[r²SCAN shifted to the HSE06 gap] Na3O6RhY2 [C2/m, #12]: photon energy at which the direct absorption coefficient reaches 1 μm⁻¹ = 3.88 eV, theoretical absorption onset relative to the band gap = 0.15 eV, photon energy at which the direct absorption coefficient reaches 10 μm⁻¹ = 4.00 eV, coefficient of direct absorption for 589 nm light = 0.00 per μm, photovoltaic efficiency limit of a 0.5 μm film from direct optical transitions = 0.2 %
[Eliashberg theory (on r²SCAN's linear response, with PBEsol's spin-orbit correction)] NTa2Zr [P4/nmm, #129]: Sommerfeld coefficient γ (r2SCAN, SOC-corrected where applicable) = 9.22 mJ/(mol K²), anisotropic Eliashberg Tc with the r2SCAN functional (incl. SOC correction, if any) = 2.1 K, dimensionless e-ph coupling constant = 0.54, isotropic Eliashberg T_c = 1.7 K, relative width of the superconducting gap distribution on the Fermi surface in r2SCAN, with any spin-orbit coupling correction = 62 %, clean-limit λ_L (r2SCAN, SOC-corrected where applicable) = 58 nm
[r2SCAN] CuGa2Mn4(105) surface [I4/mmm, #139]: work function φ = 4.22 eV
[r²SCAN+rVV10] PbSe(100) on SrZrN2(10-14): interface separation energy = 0.777 J/m^2, shortest nearest-neighbour distance across the interface = 2.38 Å, interface dipole (ID) = 1.29 eV
[r²SCAN+rVV10 with HSE06 band edges] Fm-3m CaF2(111) on Pmn21 Cu2HgSiSe4(010): barrier height for holes going from CaF2 to Cu2HgSiSe4 = -4.55 eV, barrier height for electrons going from Cu2HgSiSe4 to CaF2 = 3.91 eV
[r2SCAN] Co3Ge2Zr [C2/m, #12]: mean Bader basin volume V_Bader of Zr = 14.1 Å³, mean Bader basin volume V_Bader of Co = 12.6 Å³, mean Bader basin volume V_Bader of Ge = 15.6 Å³
[r2SCAN] CRh3Zn [Pm-3m, #221]: number of electrons in occupied 4d states per Rh atom = 8.1, DOS-weighted average of E − E_F over occupied Rh 4d states = -2.73 eV, number of electrons in occupied 3d states per Zn atom = 10, DOS-weighted average of E − E_F over occupied Zn 3d states = -6.88 eV, number of electrons in occupied 2p states per C atom = 3.1, DOS-weighted average of E − E_F over occupied C 2p states = -6.07 eV
[HSE06] Ga2RuV5 [P-4m2, #115], vanadium-site Nb (Nb_V) (site 1 of 2), 1 out of 20: density of states N(E) averaged over approximately E_F ± 0.4 eV = 0.692 states/eV per atom
[HSE06 + spin-orbit coupling] GaSe2 [P1, #1]: relaxation-time-normalized electrical conductivity of the undoped crystal along its most conductive axis at 900 K = 0.0013 ×10¹⁸ per Ω m s, second-largest eigenvalue of the σ/τ tensor at zero doping and 900 K = 0.00051 ×10¹⁸ per Ω m s, relaxation-time-normalized conductivity at 900 K (undoped, third-highest principal value) = 0.00027 ×10¹⁸ per Ω m s
[DSH] CsKSe [P4/nmm, #129], in the CsKS lattice: theoretical E_g^dir = 4.275 eV
[r2SCAN] Y2Mo3O12 [Pba2]: pressure derivative of the band gap = 11.0 meV/GPa, theoretical V(dE_g/dV) = -0.50 eV, theoretical rate of change of the minimum vertical gap with the natural logarithm of volume = -0.64 eV, bulk modulus under hydrostatic loading = 45.6 GPa
[r²SCAN+rVV10] AuBi2Y [P4/nmm, #129]: principal EFG component V_zz at the Y site = -1.30 ×10²¹ V/m², electric field gradient asymmetry η at the yttrium nucleus = 0.00
[r²SCAN+rVV10] C14H10Cl4 [P21, #4]: convex hull distance ΔE_hull = 177 meV atom⁻¹, atomisation energy per atom = 4.95 eV per atom, ρ_calc = 1.63 g/cc
[r2SCAN] In3MgZr2 [Cmmm, #65]: Drude plasma frequency = 4.19 eV, r.m.s. Fermi speed = 6.20 ×10⁵ m/s, ρ_0λ product = 18.2 ×10⁻¹⁶ Ω m², lowest plasma frequency ω_p = 3.63 eV, maximum Drude plasma frequency = 4.90 eV, ρλ product along the best axis = 13.0 ×10⁻¹⁶ Ω m²
[G0W0 from r²SCAN] scheelite-type CaMoO4 [I41/a], on the r2SCAN structure: theoretical direct band gap = 5.71 eV [measured: band gap 4.76 eV (single crystal, optical absorption edge)]
[r2SCAN] AlCaMgSn2 [I-4m2, #119]: density of states N(E) averaged over approximately E_F ± 0.2 eV = 0.296 states/eV per atom